Calculated properties

- cesium sodium hafnium sulfide Cs2Na2HfS4 (C222): PBEsol (remark: without LO-TO splitting) highest Γ-point phonon frequency 369 1/cm
- Al3AsSb2 (I-4m2), -3% [001] uniaxial strain: PBEsol (remark: without LO-TO splitting) highest Γ-point phonon frequency 347 1/cm
- h-WO3 (P6/mmm): r²SCAN (remark: has imaginary modes; without LO-TO splitting) highest Γ-point phonon frequency 988 1/cm
- 18H-SiC (P3m1): r²SCAN (remark: without LO-TO splitting) highest Γ-point phonon frequency 969 1/cm; vs experiment: SiC (3-layer polytype, F-43m): highest zone-centre phonon 795 cm⁻¹ (Raman)
- iridium platinum silicide IrPtSi2 (Pmn21): PBEsol (remark: without LO-TO splitting) highest Γ-point phonon frequency 448 1/cm
- magnesium rhodium fluoride MgRhF6 (R-3): r²SCAN (remark: without LO-TO splitting) highest Γ-point phonon frequency 629 1/cm
- In2BaB2O7 (Cmcm): SevenNet-l3i5 (machine-learned potential) (remark: without LO-TO splitting) highest Γ-point phonon frequency 1281 1/cm
- SrCa2Ga4 intermetallic (Immm), (001) in-plane biaxial strain of +3.6%, no out-of-plane cell relaxation: HSE06 (remark: doubtful: differences from other cells or methods may come from unequal k-meshes, smearings or other settings; without LO-TO splitting) highest Γ-point phonon frequency 187 1/cm